Calculated properties

Task: estimate the DFT (r2SCAN) result for CaAgF3 [Cmmm].
Answer: formation energy -2.89 eV/atom

Q: What does DFT (r2SCAN) give for TmRu4B4 [I41/acd]?
A: The formation energy is -0.55 eV/atom.

Task: estimate the DFT (r2SCAN) result for RbP2IO8 [C2/m].
Answer: formation energy -1.68 eV/atom

Task: estimate the DFT (r2SCAN) result for K3Sr5Ge4Ta4O24 [P-43m].
Answer: formation energy -2.70 eV/atom

Task: estimate the DFT (r2SCAN) result for TaNbIr6 [P4/mmm].
Answer: formation energy -0.71 eV/atom

Task: estimate the optPBE-vdW result for Co2NiIn2 [R3m] (remark: doubtful: it relaxed to a cell whose proportions differ from the given one's by over 8%).
Answer: formation energy 0.19 eV/atom

Q: What does DFT (r2SCAN) give for Cd3Zn2TeSe4 [C2]?
A: The formation energy is -0.74 eV/atom.

Task: estimate the DFT (r2SCAN) result for Sr3Ag2Sn [Cmmm].
Answer: formation energy -0.42 eV/atom

Q: What does DFT (LDA) give for RbKF2 [R-3m]?
A: The formation energy is -2.87 eV/atom.

Task: estimate the r2SCAN+rVV10 result for LiRuO3 [P21/m].
Answer: formation energy -1.37 eV/atom

Q: What does DFT (r2SCAN) give for Y5Pd2Te [I4/mcm]?
A: The formation energy is -0.85 eV/atom.

Task: estimate the hybrid DFT (HSE06) result for corundum-type Ti2O3 [R-3c].
Answer: formation energy -3.06 eV/atom
Experiment gives it a formation enthalpy of -1518 kJ/mol (298 K).

Task: estimate the rVV10 result for Hf2S4Br3Cl [P1].
Answer: formation energy -1.41 eV/atom

Q: What does r2SCAN+U+rVV10 give for Fe2O(SO4)2·8H2O [P-1]?
A: The formation energy is -1.25 eV/atom.

Task: estimate the DFT (r2SCAN) result for La2H2Te2SeS [Pm].
Answer: formation energy -1.26 eV/atom

Q: What does r2SCAN+rVV10 give for BaCrTe3 [Pbcm]?
A: The formation energy is -1.01 eV/atom.

Task: estimate the AM05 result for Mg3ZnGe8 [R-3m].
Answer: formation energy 0.02 eV/atom

Task: estimate the SCAN result for AlB2-type TiB2 [P6/mmm].
Answer: formation energy -1.10 eV/atom
As measured, it has a formation enthalpy of -323.9 kJ/mol.

Q: What does DFT (r2SCAN) give for Ca3Pt4Sn4 [I-43m]?
A: The formation energy is -0.74 eV/atom.

Q: What does DFT (r2SCAN) give for MgPd15Bi4 [P4/mmm]?
A: The formation energy is -0.29 eV/atom.

Q: What does B3LYP give for iseite (Mn2Mo3O8)?
A: The formation energy is -2.14 eV/atom.

Task: estimate the r2SCAN+rVV10 result for CrW3C2N2 [P3m1].
Answer: formation energy -0.24 eV/atom

Q: What does DFT (PBEsol) give for BaMg2AuZn [I4mm]?
A: The formation energy is -0.37 eV/atom.

Task: estimate the r2SCAN+rVV10 result for Ta3SBr4Cl3 [P3m1].
Answer: formation energy -1.31 eV/atom

Q: What does r2SCAN+rVV10 give for C8H20NiO8 [P-1]?
A: The formation energy is -0.67 eV/atom.

Task: estimate the r2SCAN+D3(BJ) result for ZrPtSSe3 [P3m1].
Answer: formation energy -1.08 eV/atom

Q: What does r2SCAN+rVV10 give for C12H16CdK2N12O16 [C2/m]?
A: The formation energy is -0.88 eV/atom.

Q: What does hybrid DFT (HSE06) give for Hf4AlC2Se [P-6m2] (remark: doubtful: it includes the strain energy of another functional's geometry)?
A: The formation energy is -1.04 eV/atom.

Q: What does DFT (PBEsol) give for ZrPd2In [P4/mmm]?
A: The formation energy is -0.63 eV/atom.

Q: What does vdW-DF3-opt2 give for Sn4Se7 [C2]?
A: The formation energy is -0.31 eV/atom.

Task: estimate the DFT (r2SCAN) result for Y6SiSe5 [C2/m].
Answer: formation energy -1.91 eV/atom

Q: What does DFT (r2SCAN) give for Zr4Co2In4Sn [P2/m]?
A: The formation energy is -0.41 eV/atom.